{"compound": "anatase titanium dioxide", "system": "+2% biaxial strain in the (100) plane", "method": "rigid-ion Morse (force field)", "volume [Å3/atom]": 11.7, "lab value": "unstrained TiO2 (I41/amd): volume = 11.37 Å³/atom (298 K, diffraction)"}
{"compound": "InAgCdMgS4", "space_group": "Cm", "method": "WC", "volume [Å3/atom]": 23.7}
{"compound": "MgCu2S2Se", "space_group": "I-4m2", "method": "WC", "volume [Å3/atom]": 20.1}
{"compound": "PbLa2I2", "space_group": "R-3m", "system": "+0.5% biaxial strain in the (001) plane", "method": "rev-vdW-DF2", "volume [Å3/atom]": 40.3}
{"compound": "Co5Ba5O13F", "space_group": "Cc", "method": "r2SCAN+U", "volume [Å3/atom]": 14.3}
{"compound": "Pu2CeTl3Te6", "space_group": "C2/m", "method": "r2SCAN+rVV10", "volume [Å3/atom]": 35.9}
{"compound": "Ga3MnY2", "space_group": "P6_3/mmc", "method": "MACE-MPA-0 (machine-learned potential)", "volume [Å3/atom]": 19.1}
{"compound": "Co2Ir2Ru", "space_group": "R-3m", "method": "r²SCAN", "volume [Å3/atom]": 13.1}
{"compound": "Sb4O2S2TeSe", "space_group": "Cm", "system": "+2% uniaxial strain along [010]", "method": "rVV10", "volume [Å3/atom]": 25.2}
{"compound": "aragonite-type strontium carbonate", "method": "PET-MAD (a learned potential that was trained on r2SCAN), at its own relaxed structure and not DFT's", "volume [Å3/atom]": 12.9, "lab value": "volume = 12.95 Å³/atom (diffraction)"}
{"compound": "AlGaScN3", "space_group": "Imm2", "system": "+1.5% uniaxial strain along [010]", "method": "r²SCAN", "volume [Å3/atom]": 9.9}
{"compound": "Al4PAsSb2", "space_group": "I-4", "method": "GGA-PBEsol", "volume [Å3/atom]": 25.1}
{"compound": "Cd2Au2YMg", "space_group": "P-3m1", "system": "+1.5% biaxial strain in the (0001) plane", "method": "AM05", "volume [Å3/atom]": 21.0}
{"compound": "HgRbCsF6", "space_group": "P3m1", "method": "r²SCAN", "volume [Å3/atom]": 18.4}
{"compound": "Pd5CaAs2", "space_group": "Immm", "method": "r²SCAN", "volume [Å3/atom]": 17.5}
{"compound": "AgRhY2", "space_group": "P4/mmm", "method": "r2SCAN+rVV10", "volume [Å3/atom]": 21.6}
{"compound": "Ba6Sr3CaGe4N12", "space_group": "P1", "method": "HSE", "volume [Å3/atom]": 18.8}
{"compound": "Sn2Mo", "space_group": "I4/mcm", "method": "HSEsol+SOC", "volume [Å3/atom]": 20.0}
{"compound": "Ta3ZrN6", "space_group": "P2_1/m", "method": "r²SCAN", "volume [Å3/atom]": 10.2}
{"compound": "Au5Ta", "space_group": "P-62m", "method": "GGA-PBEsol", "volume [Å3/atom]": 16.9}
{"compound": "BaSr5Zn6", "space_group": "Cmmm", "method": "r²SCAN", "volume [Å3/atom]": 30.1}
{"compound": "WCs3O8", "space_group": "I-42m", "method": "PET-OMat-S (machine-learned potential)", "volume [Å3/atom]": 19.9}
{"compound": "B20 RuGe", "space_group": "P2_13", "method": "r²SCAN", "volume [Å3/atom]": 14.3}
{"compound": "BiGaMg", "space_group": "F-43m", "method": "TM", "volume [Å3/atom]": 26.0}
{"compound": "NaSn2I5", "space_group": "Pbam", "method": "HSE06+D3", "volume [Å3/atom]": 35.6}
{"compound": "Ni8Co4Fe", "space_group": "I4/m", "method": "r²SCAN", "volume [Å3/atom]": 10.7}
{"compound": "InSc4SiN2", "space_group": "P-6m2", "method": "r²SCAN", "volume [Å3/atom]": 16.1}
{"compound": "HfK2O3", "space_group": "P6_3/mcm", "method": "r²SCAN", "volume [Å3/atom]": 15.1}
{"compound": "CuAgO2", "space_group": "I4_122", "method": "r²SCAN", "volume [Å3/atom]": 12.5, "lab value": "CuAgO2 (R-3m): volume = 12.39 Å³/atom (diffraction)"}
{"compound": "C6H14CuN2O6", "space_group": "P2_1", "method": "r2SCAN+rVV10", "volume [Å3/atom]": 8.1, "lab value": "volume = 8.85 Å³/atom (296 K, diffraction)"}
{"compound": "Al3NiGe3", "space_group": "Pmm2", "method": "r²SCAN", "volume [Å3/atom]": 18.1}
{"compound": "strontium nitride", "space_group": "P-3m1", "method": "PET-OMat-S (machine-learned potential)", "volume [Å3/atom]": 25.9}